[r2SCAN+rVV10] monoclinic TiS3(001)/tetragonal InGaAs2(100) [zincblende (110)] interface: ideal work of separation = 0.30 J m⁻², smallest cross-interface atomic separation = 3.47 Å, interface dipole = 0.15 eV
[Boltzmann equation in r2SCAN+U] vanadium(IV) oxide(M1) in P21/c, #14, temperature: 300 (remark: without scattering by spins): κl,avg at T = 300 K from r²SCAN+U = 5.50 W/m-K, lowest directional κL at 300 K (r2SCAN+U, phonon BTE) = 5.07 W/m-K, ratio of κph along the most conductive direction to that along the least conductive (300 K, Boltzmann equation, r²SCAN+U) = 1.18; vs expt.: thermal conductivity 3.5 W/(m K) (polycrystal, 99% dense, 295 K, laser flash)